{"compound": "TaWSSe3", "space_group": "P-3m1, trigonal", "method": "SCAN+rVV10", "mean atomic volume [Å³ per atom]": 20.7}
{"compound": "Mn3RhIr12", "space_group": "P4/mmm, tetragonal", "method": "r2SCAN", "mean atomic volume [Å³ per atom]": 14.0}
{"compound": "Mn2RhB2", "space_group": "Cmmm, orthorhombic", "method": "r2SCAN", "mean atomic volume [Å³ per atom]": 10.0}
{"compound": "Ag2ZnF4", "space_group": "I4/mmm, tetragonal", "method": "LDA", "mean atomic volume [Å³ per atom]": 12.9}
{"compound": "TiCoNiZn", "space_group": "F-43m, cubic", "method": "r2SCAN", "mean atomic volume [Å³ per atom]": 12.3}
{"compound": "w-BN", "space_group": "P63mc, hexagonal", "system": "+1.2% uniaxial strain along [1-100]", "lab value": "unstrained BN (F-43m): volume = 5.91 Å³/atom (diffraction)", "method": "r2SCAN", "mean atomic volume [Å³ per atom]": 6.0}
{"compound": "TiNi12Ge3", "space_group": "P4/mmm, tetragonal", "method": "r2SCAN", "mean atomic volume [Å³ per atom]": 11.1}
{"compound": "Ti15MoN17Br15", "space_group": "P4mm, tetragonal", "method": "r2SCAN", "mean atomic volume [Å³ per atom]": 21.6}
{"compound": "Y2Pt3Si2", "space_group": "Pbam, orthorhombic", "method": "r2SCAN", "mean atomic volume [Å³ per atom]": 17.7}
{"compound": "Cd2OTe", "space_group": "I-42d, tetragonal", "method": "LAK", "mean atomic volume [Å³ per atom]": 25.1}
{"compound": "Ga16Te8Se31S", "space_group": "Cm", "method": "HSEsol", "mean atomic volume [Å³ per atom]": 25.7}
{"compound": "ordered Sn0.6Si0.3Ge0.1", "space_group": "R3m, rhombohedral", "system": "-0.5% uniaxial strain along [11-20]", "method": "r2SCAN", "mean atomic volume [Å³ per atom]": 29.0}
{"compound": "ordered In0.5Al0.5Se", "space_group": "Cm, monoclinic", "method": "PET-OMAD-S+D3(BJ) (machine-learned potential)", "remark": "doubtful: it relaxed to a cell whose proportions differ from the given one's by over 8%", "mean atomic volume [Å³ per atom]": 23.8}
{"compound": "MnCu12Zn3", "space_group": "P4/mmm, tetragonal", "method": "r2SCAN", "mean atomic volume [Å³ per atom]": 12.0}
{"compound": "CsTiSe2", "space_group": "C2/c", "system": "-1% biaxial strain in the (100) plane", "method": "PET-OMat-S (machine-learned potential)", "mean atomic volume [Å³ per atom]": 37.1}
{"compound": "Ba3PdGa3", "space_group": "Cmcm, orthorhombic", "method": "r2SCAN", "mean atomic volume [Å³ per atom]": 29.8}
{"compound": "Zr3Ir2Si3", "space_group": "Cmcm, orthorhombic", "method": "r2SCAN", "mean atomic volume [Å³ per atom]": 16.6}
{"compound": "Ce2Tc", "space_group": "Pnma, orthorhombic", "method": "r2SCAN", "mean atomic volume [Å³ per atom]": 25.1}
{"compound": "KInW2O8", "space_group": "P-3m1", "lab value": "KInW2O8 (P-3c1): volume = 17.56 Å³/atom (diffraction)", "method": "r2SCAN", "mean atomic volume [Å³ per atom]": 17.8}
{"compound": "ordered Mg0.6Hg0.2Zn0.2S", "space_group": "R3m, rhombohedral", "system": "+0.5% biaxial strain in the (11-20) plane", "method": "SevenNet-l3i5 (machine-learned potential)", "mean atomic volume [Å³ per atom]": 23.4}
{"compound": "Ag5Pb2O6", "space_group": "P-31m, trigonal", "lab value": "volume = 15.13 Å³/atom (diffraction)", "method": "r2SCAN", "mean atomic volume [Å³ per atom]": 15.2}
{"compound": "NpZr3N6", "space_group": "R-3, rhombohedral", "method": "r2SCAN", "mean atomic volume [Å³ per atom]": 13.4}
{"compound": "NiNb2N4", "space_group": "P4122, tetragonal", "method": "r2SCAN", "mean atomic volume [Å³ per atom]": 11.8}
{"compound": "D022 TaPd3", "space_group": "I4/mmm", "system": "at 20 GPa", "lab value": "TaPd3 (I4/mmm) at ambient pressure: volume = 15.01 Å³/atom (diffraction)", "method": "EAM (force field)", "mean atomic volume [Å³ per atom]": 14.5}